Calculated properties

Crystal	Symmetry	System	Functional	Remark	Result	lab value
monoclinic niobium sulfide (Nb2S5)	C2	-	optB86b-vdW	-	calculated direct gap E_g,dir 0.750 eV	-
tetragonal lithium scandium selenide (LiScSe2)	I4_1/amd	-	r²SCAN+rVV10	-	formation enthalpy -1.80 eV atom⁻¹	-
beta-MoAg2O4	-	-	DFT-r2SCAN	-	magnetic moment per atom 0.00 μB/atom	-
monoclinic SrCa2O6	C2	-	DFT-r2SCAN	-	mean atomic volume 13.6 Å3/atom	-
tetragonal lithium germanide (LiGe)	I4_1/a	-	DFT-r2SCAN	-	modulus of elasticity in shear 28 GPa; tensile modulus 70 GPa	-
rhombohedral MnGeTe2	R-3m	-	DFT-r2SCAN	-	formation enthalpy -0.24 eV atom⁻¹	-
rhombohedral magnesium nickel fluoride (MgNiF6)	R-3	-	DFT-r2SCAN	-	mean atomic volume 11.0 Å3/atom	-
L12 Pt3Y	Pm-3m	-	DFT-PBEsol	-	ρ(300 K) 13.7 μΩ cm	-
orthorhombic yttrium rhenium silicide (YReSi)	Pnma	(102) slab	DFT-r2SCAN	-	surface energy per unit area 1.70 J/m^2	-
Rb2W4O13	Cmm2	-	r²SCAN, of the electrons alone, at long wavelengths	-	refractive index n 2.121; birefringence 0.160	-
B2 CdAg	-	-	DFT-PBE	-	mean atomic volume 19.4 Å3/atom	volume = 18.46 Å³/atom (diffraction)
NbPtGe	Pnma	compare: elements	DFT (LDA)	-	volume in the local-density approximation 15.43 Å3/atom; formation energy in the local density approximation -0.597 eV atom⁻¹	-
Cs2PdAs2	Cmcm	-	r²SCAN+rVV10	-	formation enthalpy -0.66 eV atom⁻¹	-
Li2BiSeBr3	P3m1	-	r²SCAN+D4	-	conduction-band density of states effective mass 0.66 m_0; smallest splitting between the lowest and next conduction bands near the conduction band minimum 1.19 eV; minimum directional electron effective mass 0.26 m_0; heaviest principal electron mass 14.06 m_0; CB to CB+1 separation ΔE at the CBM k-point 1.28 eV; density of states effective mass of holes m_dh 6.53 m_0	-
hexagonal platinum boride (Pt2B)	P6_3/mmc	-	DFT (LDA)	-	inverse absorption coefficient α⁻¹ at 30.4 nm from time-dependent density functional theory 10.2 nm; inverse absorption coefficient α⁻¹ at 58.4 nm from time-dependent density functional theory 4.8 nm; R(30.4 nm) from TDDFT 2.86 %; R(58.4 nm) from TDDFT 30.4 %	-
MnGa2	Cmmm	-	r²SCAN+rVV10	-	crystallographic density D_x 7.20 g/cc; E_hull (compound itself excluded from the hull) 50 meV atom⁻¹; cohesion energy 3.32 eV atom⁻¹; density of states at the Fermi level 0.40 per eV per atom	-
wurtzite ZnO	P63mc	+0.75% biaxial strain in the (0001) plane	DFT-PBEsol	-	mean atomic volume 11.9 Å3/atom	unstrained ZnO (P63mc): volume = 11.90 Å³/atom (293 K, diffraction)
trigonal indium aluminum nitride (In2AlN3)	P-3m1	+3% shear deformation between [0001] and [11-20]	DFT-PBEsol	without LO-TO splitting	top zone-centre optical mode 607 1/cm	-
orthorhombic hafnium zirconium oxide (HfZr2O6)	Immm	-	r²SCANh	-	formation enthalpy -3.73 eV atom⁻¹	-
monoclinic Pb2Cl3F	P2/c	-	DFT-HSE06	-	magnetic moment per atom 0.00 μB/atom	-
tetragonal Bi2O2Se	I4/mmm	neutral Bi-on-Se antisite defect, 25-atom cell, μ_i = μ_i(pure element)	MACE-MPA-0 (machine-learned potential)	-	defect formation energy 1.88 eV	-
Ruddlesden–Popper Ti2Sr3O7	-	-	r²SCAN+rVV10	-	formation enthalpy -3.47 eV atom⁻¹	-
tetragonal CaLi2SiO4	I-42m	neutral vacancy on the Ca sublattice, 32-atom host supercell	DFT (LDA)	-	cell spin magnetic moment 1.997 μB; largest local spin magnetic moment μ_spin 0.206 μB	-
tetragonal lithium indium telluride (LiInTe2)	I4/mcm	-	DFT-r2SCAN	-	crystallographic density D_x 5.20 g/cc; E_hull (compound itself excluded from the hull) 153 meV atom⁻¹; cohesion energy 2.76 eV atom⁻¹	LiInTe2 (tetragonal, I-42d): density = 4.87 g/cm³
inverse Heusler RuFe2Ge	-	-	r²SCAN, from the Fermi surface	-	direction-averaged plasma frequency 4.94 eV	-
cubic Ba-Rh-Sn compound BaRhSn	P2_13	-	DFT-r2SCAN	-	formation enthalpy -0.64 eV atom⁻¹	-
KMnH3	P63/mmc	-	r²SCAN+rVV10	-	crystallographic density D_x 2.49 g/cc; cohesion energy 2.48 eV atom⁻¹	-
orthorhombic lutetium copper sulfide (LuCuS2)	Pnma	-	r²SCAN+rVV10	-	mean atomic volume 19.4 Å3/atom	volume = 20.06 Å³/atom (diffraction)
monoclinic MoWS2Se2	Cm	sheet, 2L	PBE+D3(BJ)	-	cleavage energy 0.57 J/m^2	-
rhombohedral cadmium tin sulfide (CdSnS2)	R3m	sheet, 2L	rev-vdW-DF2	-	cleavage energy 0.32 J/m^2	-
AlN	P63/mmc	-	DFT-HSE06	-	calculated energy band gap 6.12 eV	AlN (P63mc): band gap = 5.9 eV
tetragonal lanthanum titanium osmium oxide (LaTiOsO6)	P4_2/m	transition: Néel	r²SCAN fit to orders, mean field	-	Néel temperature in the mean-field approximation from a fit to the energies of magnetic configurations 402 K	-